Q: What does r²SCAN with HSE06 band edges give for Li incorporated on the Zn sublattice in Zn3SeS2 (Cc, monoclinic) (Wyckoff position 4a at (0.02, 0.24, 0.5), chemical potentials most favourable to the defect)?
A: The formation energy with Fermi level in mid gap is -0.06 eV.

Q: What does r²SCAN+rVV10 give for C32H26CoF6N2O6 (P-1, triclinic)?
A: The calculated band gap is 1.49 eV.

Q: What does DFT (r2SCAN) give for SrAuCuSi2 (I-4m2, tetragonal)?
A: The lattice constant a is 4.283 Å, the lattice constant c is 10.12 Å, the density is 7.231 g/cm³, the mean distance to the nearest neighbour is 2.624 Å and the shortest distance between two atoms is 2.411 Å.

Task: estimate the DFT (r2SCAN) result for Ta2Mn3Ge (P63/mmc, hexagonal).
Answer: absorption of a small sphere in water (400 to 700 nm) 12 μm²/μm³ and absorption of a small sphere in water (700 to 1350 nm) 3.9 μm²/μm³

Task: estimate the DFT (r2SCAN) result for Na9AcSi4S12 (C2, monoclinic).
Answer: energy of formation -1.35 eV/atom

Task: estimate the DFT (r2SCAN) result for MgZr6N (P-1).
Answer: states at the Fermi level 0.77 per eV per atom

Task: estimate the hybrid DFT (HSE06) result for KNaMg2P2 (P4mm).
Answer: volume 23.3 Å³/atom

Task: estimate the DFT (r2SCAN) result for Rb3GdF6 (C2, monoclinic).
Answer: electrons per atom (filled shells, F 2p) 5.7 and band centre from the valence band top (filled shells, F 2p) -1.39 eV

Q: What does BEEF-vdW give for ThMn12-type titanium beryllide?
A: The lattice constant a is 7.317 Å and the lattice constant c is 4.158 Å.
In experiments on it, a = 7.35, c = 4.19 Å (D2b, alternative cell to larger D2a cell).

Q: What does DD-r²SCANH with spin-orbit coupling give for ZnAl2S4 (zinc thioaluminate) (R32, rhombohedral)?
A: The calculated band gap is 4.53 eV.
In experiments on ZnAl2S4 (spinel, Fd-3m), the band gap is 3.42 eV.

Q: What does DFT (r2SCAN) give for Hf5Si3 (P63/mcm)?
A: The absorption of a small sphere in water (400 to 700 nm) is 13 μm²/μm³ and the absorption of a small sphere in water (700 to 1350 nm) is 5.0 μm²/μm³.

Task: estimate the DFT (r2SCAN) result for LaCoAl11 (C2/m, monoclinic).
Answer: interband ε2 (3 eV) 18 and interband ε2 (5 eV) 5.6

Q: What does DFT (r2SCAN) give for AgZnScF6 (P-31c, trigonal)?
A: The highest phonon frequency is 557 cm-1, the highest longitudinal phonon frequency at gamma is 557 cm-1, the mean phonon frequency is 244 cm-1, the Debye temperature of the mean phonon frequency is 468 K, the widest phonon gap is 17 cm-1 and the zero point energy is 45.3 meV/atom.

Q: What does revPBE give for orthorhombic praseodymium scandate?
A: The static permittivity is 29.7.
Experiment gives PrScO3 (Pnma) a static permittivity of 29 (film, along b, microwave microscopy).

Task: estimate the DFT (r2SCAN) result for Gd2HgO4 (P-3m1, trigonal).
Answer: calculated band gap 2.85 eV

Task: estimate the DFT (r2SCAN) result for K2PuSi2O6 (R-3m, rhombohedral).
Answer: energy above hull 93 meV/atom, cohesive energy 5.60 eV/atom, density 4.52 g/cm³ and formation energy with spin-orbit coupling -2.757 eV/atom

Q: What does r²SCAN+rVV10 give for La5CTe4 (I4, tetragonal)?
A: The field gradient Vzz (C) is 1.19 ×10²¹ V/m², the field gradient's asymmetry (C) is 0.00, the field gradient Vzz (Te) is -3.87 ×10²¹ V/m² and the field gradient's asymmetry (Te) is 0.95.

Q: What does DFT (r2SCAN) give for FeCoAs4 (P2/m, monoclinic)?
A: The shear modulus is 109 GPa and the Young's modulus is 258 GPa.

Q: What does DFT (r2SCAN) give for C substituting for Ge at the NiGe(001)/Ge(001) interface (2D concentration of 1.03×10¹⁴ atoms per cm²) (remark: another sort of site lies lower; the contact is strongly strained; an idealized interface; this method failed its lab check)?
A: The segregation energy (from the interior of Ge) is -0.69 eV, the segregation energy (from the interior of NiGe) is -1.15 eV and the partition energy (inside NiGe less inside Ge) is 0.47 eV.

Task: estimate the PET-MAD-S 1.6+D3(BJ) (machine-learned potential) result for TiSnPtS6 (P3m1, trigonal) (+5.4% [1-100]/[11-20] shear strain).
Answer: lowest optical phonon at the zone centre (negative if imaginary) 27.43 cm⁻¹

Q: What does hybrid DFT (HSE06) give for the Al 2p3/2 photoelectron line of C16 copper dialuminide?
A: The binding energy from the Fermi level is 72.79 eV.

Q: What does DFT (r2SCAN) give for ZrCoAl (P-62m, hexagonal)?
A: The states at the Fermi level is 0.58 per eV per atom.

Q: What does optB86b-vdW give for Ge substituting for Nb in B-Nb2O5 (C2/c) (1 in 8) (remark: doubtful: it includes the strain energy of another functional's geometry)?
A: The substitution energy is 6.34 eV.

Task: estimate the DFT (r2SCAN) result for MnFe3B4 (Pm) (remark: metallic, and in good metals electrons carry most of the heat).
Answer: bulk over shear modulus 1.28, longitudinal sound speed 8.13 km/s, transverse sound speed 5.03 km/s, mean sound speed 5.54 km/s, Debye temperature 817 K and minimum lattice thermal conductivity 2.5 W/(m K)

Task: estimate the r²SCAN+rVV10 result for Ba2AcNpS6 (P21/c, monoclinic).
Answer: electrons per atom (filled shells, Ba 5p) 6.0, band centre from the valence band top (filled shells, Ba 5p) -12.25 eV, electrons per atom (filled shells, Ac 6d) 1.9, electrons per atom (filled shells, Ac 5f) 0.5, band centre from the valence band top (filled shells, Ac 5f) -2.26 eV and electrons per atom (filled shells, Np 6d) 2.6

Task: estimate the DFT (r2SCAN) result for a (010) slab of IrTe2 (iridium ditelluride) (C2/m, monoclinic) (IrTe2 termination above IrTe2).
Answer: outer atoms move out from slab middle (Te) 0.06 Å and outer atoms move out from slab middle (Ir) -0.35 Å

Q: What does r²SCAN+rVV10 give for amorphous 48.1SiO2-16B2O3-28.4ZnO-7.4Na2O (mol%) (remark: a learned potential made the glass)?
A: The density is 2.723 g/cm³, the Young's modulus is 50.216 GPa, the mean coordination of the cations is 3.919, the mean bond length is 1.790 Å and the formation energy is -2.519 eV/atom.

Task: estimate the DFT (r2SCAN) result for Sr5Pt2Ga5 (C2/m, monoclinic).
Answer: states at the Fermi level per eV per atom of its element (Sr 4d) 0.62, states at the Fermi level per eV per atom of its element (Pt 5d) 0.31, states at the Fermi level per eV per atom of its element (Ga 4s) 0.043 and states at the Fermi level per eV per atom of its element (Ga 4p) 1.18

Task: estimate the r²SCAN + SOC result for Rb5PaO5 (C2/c, monoclinic).
Answer: valence spin splitting 0.00 meV, valence spin splitting coefficient α 0.00 eV Å, conduction spin splitting 0.00 meV and conduction spin splitting coefficient α 0.00 eV Å

Q: What does DFT (r2SCAN) give for fergusonite yttrium niobate (C2/c, monoclinic)?
A: The vibrational free energy (50 K) is 68 meV/atom, the vibrational free energy (100 K) is 67 meV/atom, the vibrational free energy (200 K) is 59 meV/atom, the vibrational free energy (298 K) is 43 meV/atom, the vibrational free energy (600 K) is -41 meV/atom and the vibrational free energy (1000 K) is -208 meV/atom.

Q: What does r²SCAN+U+rVV10 give for MgFeBr4 (C2/m)?
A: The calculated least direct gap is 2.74 eV.

Task: estimate the DFT (r2SCAN) result for CsReO2Cl4 (P21/c, monoclinic).
Answer: elastic constant (C44) 4.4 GPa, elastic constant (C55) 3.4 GPa, elastic constant (C66) 5.5 GPa, elastic constant (C15) -1.3 GPa, elastic constant (C25) -1.7 GPa and elastic constant (C35) -1.1 GPa